Calculated properties

r2SCAN gives hexagonal ScHfSnC in P-6m2 a calculated band gap of 0.00 eV.
SCAN+rVV10 predicts that BeZn3S4 in P-43m has a calculated band gap of 3.40 eV.
HSE06 gives tetragonal InGa6P7 in I-4m2 (at the lattice parameters of InGa6As7) a calculated band gap of 1.54 eV.
r²SCAN+D3(BJ)+SOC gives tetragonal Ta3Zr5 in P4/mmm a calculated band gap of 0.00 eV.
HSE06 predicts that rhombohedral GaIn3AlN5 in R3m (uniaxially strained by -2.25% along [11-20], zero transverse strain) has a calculated band gap of 1.12 eV.
HSE03 gives Hf4N in Pm-3m (-1.5% uniaxial strain along [001]) a calculated band gap of 0.00 eV.
HSE06 predicts that orthorhombic Sr2CuHfSe5 in Cmc21 has a calculated band gap of 0.00 eV.
r2SCAN predicts that alpha-Dy2S3 (remark: 4f levels left out) has a calculated band gap of 1.06 eV. Experiment gives it a band gap of 1.77 eV (orthorhombic).
r2SCAN gives monoclinic Sr2ZnIn3 in Cm a calculated band gap of 0.00 eV.
HSE06 predicts that hexagonal Te2Se in P63/mmc has a calculated band gap of 0.00 eV.
DD-RSH-CAM predicts that Cs2In3I2Br3 in C2/m has a calculated band gap of 3.57 eV.
HSE06 gives orthorhombic Au2Zn2Al(010) surface in Cmc21 (13.7 Å thin film) a calculated band gap of 0.00 eV.
HSE06 predicts that orthorhombic LiZnP in Cmc21 has a calculated band gap of 1.94 eV. Experimentally, LiZnP (F-43m) has a band gap of 2.04 eV (optical measurement at room temperature).
HSE06 predicts that orthorhombic CuGePS in Pca21 has a calculated band gap of 1.36 eV.
r²SCAN+U+rVV10 predicts that monoclinic KBiCrCl6 in C2/c has a calculated band gap of 1.55 eV.
HSE06 predicts that Zr5Ru in Cmmm (on the lattice of Nb5Ru) has a calculated band gap of 0.00 eV.
HSE06 predicts that cubic SnS2 in Fd-3m has a calculated band gap of 2.01 eV. In experiments on SnS2 (hexagonal, P-3m1), the band gap is 2.3 eV.
GW (G₀W₀@r²SCAN) predicts that Sr3TiO5 in I4/mcm has a calculated band gap of 5.49 eV.
HSE06 predicts that orthorhombic HgZn4S3Se2 in Imm2 has a calculated band gap of 1.83 eV.
GW (G₀W₀@r²SCAN) predicts that monoclinic Ta3NbO10 in Cm ((001) biaxial strain, ε = -1.6%) has a calculated band gap of 3.77 eV.
PBEsol+DMFT predicts that tetragonal RhNi6Ag in P4/mmm (at the lattice parameters of RhNi6Cu) has a calculated band gap of 0.00 eV.
HSE06 predicts that triclinic Ni2V3W(PO4)6 in P1 has a calculated band gap of 2.16 eV.
r²SCAN+rVV10 gives YSn3Se6 in P21/m a calculated band gap of 0.00 eV.
HSE06 predicts that tetragonal GeSe2 in I-42d ((110) biaxial strain, ε = +3%) has a calculated band gap of 2.68 eV. In experiments on unstrained GeSe2 (P21/c), the band gap is 2.74 eV (at an unstated temperature).